Simulation summary

We ran DD-RSH-CAM on Rh$_{2}$HgO$_{4}$ [Fd$\bar{3}$m] and found that its calculated E$_{g}$ (direct) is 2.889 eV. We ran WC on Cu$_{2}$LuLaO$_{2}$S$_{2}$ [P4mm] and found that its calculated E$_{g}$ (direct) is 1.204 eV. We ran r2SCANh on LiCsTeO$_{4}$ [F$\bar{4}$3m] and found that its calculated E$_{g}$ (direct) is 4.593 eV. We ran LAK on GaLuO$_{3}$ [Imma] and found that its calculated E$_{g}$ (direct) is 4.599 eV. When MgZn3O4 [P-4m2] is calculated with HSE06, the calculated E$_{g}$ (direct) is 2.792 eV. When MgZn3O4 (alloy, P63mc) is measured, the band gap is 3.83 eV (film, optical absorption). We ran r2SCAN on ZnSn$_{4}$Se$_{5}$ [I4] and found that its calculated E$_{g}$ (direct) is 0.904 eV. When CsInCdCl6 [P312] (on the lattice of CsGaCdCl6) is calculated with GW (G0W0@r2SCAN), the calculated E$_{g}$ (direct) is 6.476 eV. We ran HSE06 on ordered Ba$_{0.5}$Ca$_{0.5}$Mg$_{2}$P$_{2}$ [Cmmm] and found that its calculated E$_{g}$ (direct) is 1.704 eV. We ran HSE06 on In$_{2}$Cd$_{2}$Zn$_{3}$S$_{8}$ [F222] (ε$_{biax}$ = -1.2% in the (001) plane) and found that its calculated E$_{g}$ (direct) is 2.330 eV, its strain energy E$_{s}$ is 1.465 meV/atom and its avg. in-plane stress (+ = tension) is -0.846 GPa. We ran HSE06 on B$_{7}$N$_{3}$P$_{3}$As [Imm2] (uniaxial strain ε = +0.8% along [001]) and found that its calculated E$_{g}$ (direct) is 1.219 eV. When NaCsS [R$\bar{3}$m] is calculated with HSE06, the calculated E$_{g}$ (direct) is 2.905 eV. When the (10-10) surface of Rb2AuCl [R-3m] (6.8 Å film) is calculated with PBEsol, the calculated E$_{g}$ (direct) is 1.266 eV. When Al$_{3}$PAsSb [Cm] is calculated with HSE06, the calculated E$_{g}$ (direct) is 1.498 eV. We ran PBEsol on PdK$_{2}$F$_{3}$Cl [Amm2] and found that its calculated E$_{g}$ (direct) is 1.436 eV. When LiSb$_{3}$O$_{4}$Cl$_{2}$ [Amm2] (ε$_{biax}$ = +3% in the (100) plane) is calculated with r2SCAN, the calculated E$_{g}$ (direct) is 2.893 eV. We ran SCAN+rVV10 on V$_{2}$Ag$_{2}$MgBaO$_{8}$ [P$\bar{3}$] and found that its calculated E$_{g}$ (direct) is 3.163 eV. We ran MS-PBEl on NaScS$_{2}$ [R$\bar{3}$m] (fixed ScInS$_{2}$ cell) and found that its calculated E$_{g}$ (direct) is 2.651 eV. When ordered PbZnS$_{0.5}$Te$_{1.5}$ [R3m] is calculated with HSE06, the calculated E$_{g}$ (direct) is 1.499 eV. When C5H8F4N2O [C2/c] (at 0.5 GPa) is calculated with HSE06+D3(BJ), the calculated E$_{g}$ (direct) is 6.416 eV. When TiBi$_{2}$SrO$_{6}$ [R3] (at 4 GPa) is calculated with r2SCANh, the calculated E$_{g}$ (direct) is 3.938 eV. When La2AlGaO6 [R-3] is calculated with r2SCAN-L, the calculated E$_{g}$ (direct) is 4.460 eV. When MgCs$_{2}$C$_{2}$O$_{6}$ [R$\bar{3}$m] is calculated with r2SCAN, the calculated E$_{g}$ (direct) is 4.456 eV. We ran r2SCANh on LuMgNS [P4/mmm] and found that its calculated E$_{g}$ (direct) is 2.024 eV. We ran r2SCAN+D3(BJ) on C6H12Se2 [P-1] and found that its calculated E$_{g}$ (direct) is 2.095 eV.